| crystal | space group | system | method | calculated VBM–CBM gap [eV] | lab value |
|---|---|---|---|---|---|
| Na2 Ni1 Sr6 | Fm3̄m | - | DFT (r2SCAN) | 0.00 | - |
| Hg1 Ni1 Rh1 Sc1 | F4̄3m | - | HSEsol | 0.00 | - |
| Mg5(BO3)3F | Pnma | - | hybrid DFT (HSE06) | 7.27 | - |
| Ag2 Cu1 Ga8 | Immm | - | DFT (r2SCAN) | 0.00 | - |
| monoclinic GaTe | C2/m | based on the r²SCAN-rVV10 crystal structure | G0W0@PBE | 1.68 | band gap = 1.8 eV (layered, 0 K) |
| chalcopyrite MgSiAs₂ | - | - | hybrid DFT (HSE06) | 1.77 | band gap = 1.83 eV |
| NaIn2PaTe4 | P2/m | - | hybrid DFT (HSE06) | 0.00 | - |
| Br5 Cl1 Ta2 Zn1 | Cm | - | DFT-LDA | 0.00 | - |